Within r2SCAN meta-GGA, SnScLi in P6<sub>3</sub>/mmc, No. 194 is found to have a modulus of rigidity (G) of 43 GPa and a Young's modulus of 104 GPa.
In the lab, CsCl (Pm-3m) shows a surface ionisation energy of 7.71 eV (photoelectric threshold). Within r²SCAN+rVV10, a (100)-oriented B1 cesium chloride surface is found to have a surface ionization potential of 6.08 eV.
Ni3InPbS2 in R-3m was studied in GGA-PBEsol, where its E<sub>f</sub> equals -0.40 eV/atom.
In experiments on unstrained La2O3 (P-3m1), the band gap is 6.0 eV (indirect, approximate). Within HSE06@PBE, A-lanthanum oxide (+3% biaxial (0001) strain at constant perpendicular cell length) is found to have a calculated bandgap energy of 5.52 eV.
Within GGA-PBE, sodium hexachlorotitanate(III) (Na<sub>3</sub>TiCl<sub>6</sub>) in P2<sub>1</sub>/c, No. 14 is found to have a largest atom-resolved magnetic moment of 0.80 Bohr magnetons, a saturation magnetic polarisation J<sub>s</sub> of 0.05 T and an energy change from FM to the most stable non-FM ordering of 0.0 meV per magnetic atom.
Within r2SCAN meta-GGA, Ta6NbAl in Pm-3 is found to have a V/N of 17.9 Å³/atom.
Cs3Pb2F9 in R3m was studied in derived from G₀W₀@HSE06, where its G0W0 correction to the HSE06 band gap equals 1.99 eV.
Within PBEsol, fully quasi-harmonic, W<sub>3</sub>Nb in Fm-3m, No. 225 is found to have a mean linear thermal expansion coefficient at 300 K (full QHA, PBEsol) of 4.7 ×10⁻⁶ K⁻¹.
Mn<sub>3</sub>TeS<sub>2</sub> in Cmcm, No. 63 was studied in a study of an altermagnet's splitting in HSE06 (with r²SCAN's k-mesh correction) (remark: from a coarse k-mesh), where its mean AM spin splitting at the HSE06 level equals 0.253 eV.
Within r2SCAN meta-GGA, Mo<sub>2</sub>AsB in P-6m2, No. 187 is found to have a lowest zone-center optical phonon frequency (negative if imaginary) of 201.4 cm-1, a phonon-limited basal-plane resistivity at 300 K of 28.94 μΩ cm, a c-axis electron-phonon resistivity at 300 K of 22.26 μΩ cm, an electron-phonon coupling parameter of 0.418 and an electronic MFP λ<sub>e</sub> (T = 300 K) of 6.162 nm.
In the lab, unstrained Ti (P63/mmc) shows a resistivity of 39 μΩ cm (polycrystal, 273 K, handbook value). Within GGA-PBEsol, α-titanium (-0.8% equibiaxial strain in (0001)) is found to have an intrinsic resistivity at 300 K of 45.8 μΩ cm.
A 2D slab of GeBiSbSe<sub>4</sub> in R3m, No. 160 (1 monolayer) was studied in rev-vdW-DF2 (remark: doubtful), where its cleavage energy equals 0.39 J/m^2.
Ga2SnSi2Te3 in R3m was studied in r²SCAN+rVV10, where its V/N equals 29.1 Å³/atom.
bismuth arsenide (BiAs) in Fm-3m, No. 225 was studied in r²SCAN+rVV10, where its E<sub>f</sub> equals 0.01 eV/atom.
When ZrSiS (P4/nmm) is measured, the volume is 16.95 Å³/atom (diffraction). ZrSiS in P4/nmm was studied in r2SCAN meta-GGA, where its V/N equals 17.1 Å³/atom.
Within r2SCAN meta-GGA, Pb<sub>2</sub>Pt in I4/mcm, No. 140 is found to have a density of 14.15 g/cm^3, a formation energy with respect to competing phases of 61 meV/atom, an E<sub>coh</sub> of 3.94 eV/atom and a total density of states (TDOS) at E<sub>F</sub> of 0.48 per eV per atom.
Within r2SCAN meta-GGA, YPdGa in Pnma is found to have a density of 7.49 g/cm^3, an E<sub>coh</sub> of 4.63 eV/atom and a total density of states (TDOS) at E<sub>F</sub> of 0.56 per eV per atom.
Indium at the silicon position (site 1 of 5) in Ni<sub>2</sub>Co<sub>2</sub>Si<sub>7</sub>Ge in Fmm2, No. 42 (1/14 substitution) was studied in DFT-LDA, where its density of states within about 0.4 eV of the Fermi energy equals 0.273 states/eV per atom.
As measured, CuLuS2 (Pnma) has a volume of 20.06 Å³/atom (diffraction). CuLuS<sub>2</sub> in Pnma, No. 62 was studied in GGA-PBE, where its V/N equals 20.0 Å³/atom.
In the lab, TiO2 (anatase, I41/amd) shows a band gap of 3.29 eV. Within HSE03, TiO2 in P6222 is found to have a calculated bandgap energy of 4.60 eV.
Niobium at the zirconium position (site 2 of 2) in Zr<sub>3</sub>HfO<sub>8</sub> in Pmm2, No. 25 (1/6 substitution) was studied in GGA-PBE, where its total spin moment m<sub>s</sub> of the cell equals 1 Bohr magnetons and its highest spin moment of any atom equals 0.738 Bohr magnetons.
Within GGA-PBEsol, a (100)-cut slab of sodium hydrosulfide (NaHS) (roughly 11 angstroms thick, using the ordered phase's crystallographic axes, outermost sodium atoms replaced by potassium) is found to have a calculated bandgap energy of 2.96 eV.
SnGaSr in P6<sub>3</sub>mc, No. 186 was studied in r2SCAN meta-GGA, where its lowest principal value of ρ<sub>e</sub>-ph at 300 K from the r2SCAN functional equals 24.60 μΩ cm, its maximum-to-minimum directional resistivity ratio from the r²SCAN functional equals 2.79, its electrical resistivity due to phonon scattering at 77 K, calculated with Ziman's formula and the r2SCAN functional equals 8.90 μΩ cm, its temperature coefficient of resistivity (TCR) due to electron-phonon scattering at 300 K, calculated with r2SCAN equals 0.345 % per K, its Drude mean free time of electrons at 300 K from the r2SCAN functional equals 8.7 fs and its intraband plasma energy at the r2SCAN level equals 3.61 eV.
Within r²SCAN+rVV10, TlSr2BiS4 in P2/c is found to have a density of 5.51 g/cm^3 and an E<sub>coh</sub> of 4.12 eV/atom.